Formula, Space group, System, measured, Method, Volume [Å³/atom]
orthorhombic CaVO3, -, -, -, DFT (r2SCAN), 10.7
Fe7Ni, "Pmmm, No. 47", (100)-plane biaxial strain: +1%, -, EAM (force field), 11.5
AgTiNS, "Pmmn, No. 59", -, -, r2SCANh, 14.7
tetragonal zircon BiVO4, I41/amd, -1.6% biaxial strain in the (001) plane, unstrained BiVO4 (I41/amd): volume 14.63 Å³/atom (diffraction), DFT-LDA, 13.8
Li2IrF6, P-31m, -, -, DFT (r2SCAN), 10.4
PbI2, Pnma, -, PbI2 (R-3m): volume 41.84 Å³/atom (diffraction), DFT (r2SCAN), 45.8
BaSr, P-6m2, -, -, DFT (r2SCAN), 61.6
In7GaSe4S4, "P3m1, No. 156", [0001] axis strained uniaxially by +1.5%, -, r2SCAN+D3(BJ), 27.7
Mn3Co5, "Pmm2, No. 25", (001)-plane biaxial strain: +1.5%, -, MEAM (force field), 11.5
Cs4CrSe4, "I-42m, No. 121", -, -, DFT (PBEsol), 39.1
Zr4LiZn3, "P4/mmm, No. 123", -, -, PET-OMat-S (machine-learned potential), 18.7
LaNiRh2B, P4/mmm, -, -, DFT (r2SCAN), 14.8
Ta7Nb2Rh2, "P-1, No. 2", -, -, DFT (r2SCAN), 17.1
Sr5CaGe2O2, "I4/mmm, No. 139", -, -, r2SCAN+rVV10, 24.5
Zr3TiN4O2, "Amm2, No. 38", -, -, MACE-MPA-0 (machine-learned potential), 17.2
YSc3Zn2, "Pmc2_1, No. 26", -, -, DFT (r2SCAN), 21.9
inverse spinel cobalt gallate, "Imma, No. 74", -, -, r2SCAN+U, 10.3
Zr4O11H6, "C2, No. 5", -, -, DFT (r2SCAN), 9.9
V2H, C2/m, -, -, DFT (r2SCAN), 9.5
Na2LiAg3C6, "R32, No. 155", [11-20] axis strained uniaxially by +2.25%, -, PBEsol+D3, 18.7
BaCdSbF, "P4/nmm, No. 129", -, "volume 25.53 Å³/atom (200 K, diffraction)", r2SCAN+rVV10, 25.5
Lu4Ta12O35S, Cm, -, -, hybrid DFT (HSE06), 12.3
Ti3NbIn2N2, "P3m1, No. 156", -, -, DFT (r2SCAN), 14.6
LaIrSb2, "Cmmm, No. 65", -, -, r2SCAN+rVV10, 25.2
Ti2MoSn, "Cmcm, No. 63", -, -, DFT (r2SCAN), 17.1
zinc monoselenide, "P6_3mc, No. 186", -, ZnSe (F-43m): volume 22.55 Å³/atom (diffraction), r2SCAN+rVV10, 22.4
Cu2CrS4, "I-42m, No. 121", P = 8 GPa, -, DFT-LDA, 15.6
NaAlS2, "R3m, No. 160", -, -, DFT (PBEsol), 19.4
NaY2AgSe4, P2/m, at 2 GPa, -, DFT (r2SCAN), 23.9
LaPaGe2O8, "I-4m2, No. 119", -, -, DFT (r2SCAN), 14.0
Mg2Zn4TeSSe4, "C2/m, No. 12", -, -, hybrid DFT (HSE06), 19.9
NaPbGaF6, "P312, No. 149", -, -, DFT (r2SCAN), 14.8